Calculated properties

With r2SCAN meta-GGA, we obtain for CaCuIn2 (170) (space group Cmcm, no. 63) a work function of 3.28 eV.

With r²SCAN+U, we obtain for MnV4O12 (space group C2, no. 5) a nearest neighbours (V–O) of 1.59 Å and a nearest neighbours (Mn–O) of 1.86 Å.

Calculations on MnCuSe2 (space group P-4m2, no. 115) with r²SCAN+rVV10 yield a formation energy of -0.51 eV/atom.

With r2SCAN meta-GGA, we obtain for CoNiPd (space group I4mm) a states at the Fermi level of 0.74 per eV per atom.

With r²SCAN+rVV10, we obtain for HgCd3Se4 (space group P-43m) (at 300 K) a frequency below which heat is carried (50%) of 41 cm-1 and a frequency below which heat is carried (90%) of 103 cm-1.

Calculations on K4MnBr6 (space group R-3c, no. 167) with r²SCAN+U+rVV10 yield a mean on site force constant (K) of 29 N/m, a mean on site force constant (Mn) of 69 N/m and a mean on site force constant (Br) of 43 N/m.

Calculations on C17H12BrFN2O2 (space group P-1, no. 2) with r2SCAN meta-GGA yield a r2SCAN gap without the coupling of 2.19 eV.

With r2SCAN meta-GGA, we obtain for La3Au2 (space group I4/mmm, no. 139) a plasma frequency of 3.34 eV, a rms Fermi velocity of 3.67 ×10⁵ m/s, a resistivity times mean free path of 18.3 ×10⁻¹⁶ Ω m², a lowest plasma frequency of 1.61 eV, a highest plasma frequency of 3.93 eV and a resistivity times mean free path along best axis of 13.4 ×10⁻¹⁶ Ω m².

Calculations on BaIr2GaP (001) (space group I4mm, no. 107) (top layer Ga, then 2 Ir) with r2SCAN meta-GGA yield a work function of 4.56 eV.

Calculations on the V_Ca defect in calcium orthostannate (space group Pbam, no. 55) (under the most favorable growth conditions for the defect) with r²SCAN with HSE06 band edges (remark: further charges may be stable) yield a formation energy with Fermi level in mid gap of 2.25 eV.

With r2SCAN meta-GGA, we obtain for SrAg6Al4 (space group P-6m2, no. 187) a shear modulus of 27.1 GPa, a Young's modulus of 73.0 GPa, a Poisson ratio of 0.35, a density of 6.68 g/cm³, a hydrostatic bulk modulus of 80.0 GPa and a universal anisotropy index of 0.37.

Calculations on amorphous Bi0.5Pb0.5O1.25 with r²SCAN+rVV10 (remark: a learned potential made the glass; the cells have voids) yield a Cahill-Pohl minimum thermal conductivity at 300 K of 0.33 W/(m K), a Cahill-Pohl minimum thermal conductivity at high temperature of 0.33 W/(m K), a longitudinal speed of sound of 2.15 km/s and a transverse speed of sound of 1.17 km/s.

With DFT (PBEsol), we obtain for TaVP2O10 (space group P4mm) a median energy of the optical transitions of 6.001 eV.

Calculations on NbRhTe4 (space group Pmn2_1, no. 31) with r²SCAN+rVV10 yield a states at Fermi level with spin-orbit coupling of 0.15 per eV per atom.

Calculations on holes in BaZr(PO4)2 (space group P-3m1, no. 164) with HSE06 + spin-orbit coupling (remark: The holes are so heavy that they may hop rather than move in bands, which the calculation assumes) yield a Seebeck coefficient at 300 K (doping 1e+18 per cm³) of 816 μV/K, a Seebeck coefficient at 300 K (doping 1e+19 per cm³) of 618 μV/K, a Seebeck coefficient at 300 K (doping 1e+20 per cm³) of 419 μV/K and a Seebeck coefficient at 300 K (doping 1e+21 per cm³) of 221 μV/K.

With GW (G0W0@PBEsol), we obtain for InAl5P2Sb4 (space group Cm, no. 8) a calculated smallest direct gap of 0.923 eV.

With r2SCAN meta-GGA, we obtain for Ba4SrAu2O8 (space group I4/mmm, no. 139) a hole mass (harmonic mean over directions) of 1.992 m_e.

With a hybrid's calculation of manganese's light (HSE06 ΔSCF on r²SCAN+U's structure, scaled to measurement), we obtain for CaSnTeO6 (space group P312, no. 149) an energy of Mn²⁺'s emission of 2.466 eV.

Calculations on IrCuZn2 (space group Pmmn, no. 59) with r2SCAN meta-GGA yield an absorption of a small sphere in water (400 to 700 nm) of 20 μm²/μm³ and an absorption of a small sphere in water (700 to 1350 nm) of 4.1 μm²/μm³.

With r²SCAN+U, we obtain for BiZnFeO5 (space group P21/c) a volume of 13.8 Å³/atom.

With r2SCAN meta-GGA, we obtain for Sc3Zn7Al2 (space group R-3m, no. 166) a nearest neighbours (Zn–Zn) of 2.55 Å, a nearest neighbours (Zn–Al) of 2.59 Å, a nearest neighbours (Sc–Zn) of 2.98 Å and a nearest neighbours (Sc–Al) of 3.01 Å.

Calculations on La3Mn4Sn4 (space group Immm) (u: 6.0, double counting: following, bands: r2scan, kelvin: 600) with r²SCAN+DMFT at 600 K with U = 6 eV yield a magnetic ions' share of the states at the poorer edge of the gap by DMFT, taken as 0 if there is no gap or a wide band sets it of 0.00 %.

Calculations on tantalum nickel sulfide (space group Cmcm, no. 63) with r²SCAN+rVV10 yield a quadrupole coupling size (Ta) of 482 MHz and a highest NQR line (Ta) of 98.5 MHz.

Calculations on Y3HfNi8 (space group R3m) with r2SCAN meta-GGA yield a field gradient Vzz (Hf) of 1.06 ×10²¹ V/m², a field gradient's asymmetry (Hf) of 0.00, a quadrupole coupling size (Hf) of 86.3 MHz and a highest NQR line (Hf) of 18.5 MHz.

With r2SCAN meta-GGA, we obtain for Y3Ga5ZrO14 (space group P321, no. 150) a mean Bader charge (Y) of 2.30 e, a mean Bader charge (Ga) of 1.93 e, a mean Bader charge (Zr) of 2.65 e and a mean Bader charge (O) of -1.37 e.

With r²SCAN+rVV10, we obtain for a film of CdS (100) [F-43m] on MgGeAs2 (001) [I-42d] a work of separation of 2.06 J/m² and a shortest distance across of 2.37 Å.

With PBEsol+D3(BJ), we obtain for CsSrBi (space group P4/nmm, no. 129) (at 3 gigapascals) a calculated smallest direct gap of 1.119 eV.

With DFT (PBEsol), we obtain for Cu2ZrAs2 (space group P-3m1, no. 164) a density of states within about 0.2 eV of the Fermi level of 0.171 states/eV per atom.

With r2SCAN meta-GGA, we obtain for Rb8K8Na7InAl8F48 (space group Fm-3m, no. 225) a bulk modulus of 51 GPa.

With r2SCAN meta-GGA, we obtain for BaNbTeO6 (space group P-31c, no. 163) a shear modulus of 30.5 GPa, a Young's modulus of 81.9 GPa, a Poisson ratio of 0.34, a density of 5.20 g/cm³, a hydrostatic bulk modulus of 73.4 GPa and a universal anisotropy index of 1.9.

With r2SCAN meta-GGA, we obtain for Pd3AuSn (space group C2/c, no. 15) a volume of 16.4 Å³/atom.

Calculations on CuAl5S8 (space group F-43m) with PBEsol, with HSE06's band energies (remark: not converged) yield a momentum relaxation time of holes of 10 fs, a hole mobility from full matrix elements, along the best axis of 12 cm²/(V s) and a weighted hole mobility, the mobility times the density-of-states mass to the power 3/2 of 210 cm²/(V s).